Calculated properties

r2SCAN, harmonic, at constant volume gives GaTi4N2 [#194] a CV(298 K) from r2SCAN harmonic phonons of 139.3 J/(mol K).
r2SCAN, harmonic, at constant volume predicts that SnHg2SiP4 [#82] has a CV(298 K) from r2SCAN harmonic phonons of 176.8 J/(mol K).
r2SCAN, harmonic, at constant volume gives Cd3LaAs3 [#63] a CV(298 K) from r2SCAN harmonic phonons of 168.7 J/(mol K). In the lab, Cd3LaAs3 (hexagonal ScAl3C3-type, P63/mmc) shows a heat capacity of 170 J/(mol K) (single crystal, 300 K, relaxation calorimetry).
r2SCAN, harmonic, at constant volume predicts that PtZnF6 [#148] has a CV(298 K) from r2SCAN harmonic phonons of 163.2 J/(mol K).
r2SCAN+rVV10, harmonic, at constant volume gives Y2SeI2 [#166] a CV(298 K) from r2SCAN harmonic phonons of 120.5 J/(mol K).
r2SCAN, harmonic, at constant volume gives BaTe4O9 [C2/c] a CV(298 K) from r2SCAN harmonic phonons of 279 J/(mol K).
r2SCAN, harmonic, at constant volume gives Y5AlSi6O21 [C2] a CV(298 K) from r2SCAN harmonic phonons of 551 J/(mol K).
r2SCAN, harmonic, at constant volume predicts that ZnMgSe2 [#115] has a CV(298 K) from r2SCAN harmonic phonons of 93.2 J/(mol K).